DFT results

Task: estimate the r²SCAN result for demartinite (K₂SiF₆) (remark: without LO-TO splitting).
Answer: maximum zone-center phonon frequency (no LO-TO splitting) 796 cm-1
When K2SiF6 (cubic, Fm-3m) is measured, the highest zone-centre phonon is 722 cm⁻¹ (powder, infrared and INS).

Task: estimate the GGA-PBEsol result for intermetallic Pd₅Ag₃ (Cmmm) (remark: without LO-TO splitting).
Answer: maximum zone-center phonon frequency (no LO-TO splitting) 212 cm-1

Task: estimate the r²SCAN result for Ti₃MoSi₂ (titanium molybdenum silicide) (Fmm2) (remark: without LO-TO splitting).
Answer: maximum zone-center phonon frequency (no LO-TO splitting) 460 cm-1

Q: What does r2SCAN+rVV10 give for Pb₂SnBr₆ (lead tin bromide) (R3̄m) (at 1 gigapascals) (remark: without LO-TO splitting)?
A: The maximum zone-center phonon frequency (no LO-TO splitting) is 166 cm-1.

Task: estimate the r²SCAN result for Ta₇Ir₆B₈ (tantalum iridium boride) (P6/m) (remark: has imaginary modes; without LO-TO splitting).
Answer: maximum zone-center phonon frequency (no LO-TO splitting) 709 cm-1

Task: estimate the MACE-MPA-0 (machine-learned potential) result for NiPt₃Si₈ (nickel platinum silicide) (Pm3̄m) (remark: without LO-TO splitting).
Answer: maximum zone-center phonon frequency (no LO-TO splitting) 312 cm-1

Q: What does r²SCAN give for cubic perovskite RbPbF₃ (Pm3̄m) (remark: has imaginary modes; without LO-TO splitting)?
A: The maximum zone-center phonon frequency (no LO-TO splitting) is 182 cm-1.

Task: estimate the r²SCAN result for alpha-MgH₂ (remark: without LO-TO splitting).
Answer: maximum zone-center phonon frequency (no LO-TO splitting) 1517 cm-1

Q: What does r²SCAN give for Ag₂TiSnS₄ (silver titanium tin sulfide) (Pmn2₁) (remark: without LO-TO splitting)?
A: The maximum zone-center phonon frequency (no LO-TO splitting) is 429 cm-1.

Q: What does r²SCAN give for CsKBrI (R3m) (uniaxial strain ∥ [0001]: +2%, transverse dimensions constant) (remark: without LO-TO splitting)?
A: The maximum zone-center phonon frequency (no LO-TO splitting) is 110 cm-1.

Task: estimate the r²SCAN result for BaSrHf₂O₆ (barium strontium hafnium oxide) (R3) (remark: without LO-TO splitting).
Answer: maximum zone-center phonon frequency (no LO-TO splitting) 673 cm-1

Q: What does GGA-PBEsol give for intermetallic La₂PtAl₃ (R3̄m) (remark: without LO-TO splitting)?
A: The maximum zone-center phonon frequency (no LO-TO splitting) is 320 cm-1.

Q: What does vdW-DF-cx give for cubic SrTiO₃ (Pm3̄m) (remark: without LO-TO splitting)?
A: The maximum zone-center phonon frequency (no LO-TO splitting) is 535 cm-1.
When it is measured, the highest zone-centre phonon is 544 cm⁻¹ (cubic perovskite, single crystal, 300 K, infrared ellipsometry).

Q: What does PET-OMat-S (machine-learned potential) give for V₂NiSi₂ (vanadium nickel silicide) (Immm) (remark: without LO-TO splitting)?
A: The maximum zone-center phonon frequency (no LO-TO splitting) is 534 cm-1.

Q: What does CHGNet 0.3.0 (machine-learned potential) give for FeB-type TiSi (remark: without LO-TO splitting)?
A: The maximum zone-center phonon frequency (no LO-TO splitting) is 361 cm-1.

Q: What does HSE06+D3(BJ) give for Au2Ga2S3Se (P3m1) (at 3 GPa) (remark: without LO-TO splitting)?
A: The maximum zone-center phonon frequency (no LO-TO splitting) is 379 cm-1.